| Crystal | Space group | Case | Method | Remark | Result | observed |
|---|---|---|---|---|---|---|
| Mg₂Si₂AsP₃ | C2, #5 | vacancy on the magnesium sublattice | r2SCAN with HSE06 band edges | - | transition level above valence band (-1/-2) 0.96 eV; transition level below conduction band (-1/-2) 0.97 eV | - |
| Li₂ScPuS₄ | P2/m, #10 | - | r2SCAN shifted to the HSE06 gap | - | refractive index at long wavelengths 2.55; electronic permittivity 6.51; refractive index at 589 nm 2.83; birefringence at long wavelengths 0.316; birefringence at 589 nm 0.632; onset of direct absorption at 1 per μm 1.67 eV | - |
| monolayer WSi2N4 on WSi2(110) | - | - | r2SCAN+rVV10 | - | unrelaxed work of separation 0.391 J/m²; spacing 3.514 Å; work function of the contact 4.336 eV; change of vacuum level on adding the sheet -0.457 eV | - |
| ordered Cd₀.₂₅Zn₀.₇₅Se | P4̄3m, #215 | hydrogen in an interstitial position | r2SCAN with HSE06 band edges | - | transition level above valence band (+1/-1) 1.62 eV; transition level below conduction band (+1/-1) 0.48 eV | - |
| Ti2TaWC4 | I-4m2 | - | r2SCAN | - | bulk modulus 317 GPa | - |
| Cd2SnSiAs4 | I-4 | at 600 K | r2SCAN+rVV10 | - | cubic forces at classical thermal displacements percent of harmonic 25; four phonon percent of heat carrying phonons scattering 25; tunnelling percent of conductivity 4 | - |
| SrMg₄S₂O₃ | Cm, #8 | - | r2SCAN | - | volume 16.0 Å³/atom | - |
| BiCo₂GaO₅ | Cmcm, #63 | - | HSE06+D3 | - | calculated band gap 3.48 eV | - |
| CsMnPaSe3 | Cmcm | - | r2SCAN+rVV10 | - | magnetisation 0.19 T; spin polarisation at Fermi level -100 % | - |
| BaSr₂CaS₄ | P2/m, #10 | - | r2SCAN | - | volume 27.9 Å³/atom | - |
| CoMnP₄O₁₂ | C2/c, #15 | - | r2SCAN+U | - | shear modulus 32.9 GPa; Young's modulus 83.9 GPa; Poisson ratio 0.27; density 3.24 g/cm³; hydrostatic bulk modulus 59.7 GPa; universal anisotropy index 0.90 | - |
| film of YRh₅ on diamond(100) | - | - | r2SCAN with HSE06 band edges | this method failed its lab check | electron barrier 4.18 eV; hole barrier 1.11 eV | - |
| Y₆GeC₂S₃ | C2/m, #12 | - | r2SCAN | - | absorption of a small sphere in water (400 to 700 nm) 14 μm²/μm³; absorption of a small sphere in water (700 to 1350 nm) 6.1 μm²/μm³ | - |
| orthorhombic MgGeN₂ | - | - | the study of doping limits (r2SCAN, against HSE06's band edges) | - | n-type doping limit below the conduction-band bottom 0.73 eV; p-type doping limit above the valence-band top 1.15 eV | - |
| C₃H₅N₉ | P1̄, #2 | under 4.5 GPa | PBE0 | - | calculated band gap 5.04 eV | - |
| monoclinic CuF2 | P21/c | - | PBE | - | volume 12.4 Å³/atom | volume = 11.45 Å³/atom (diffraction) |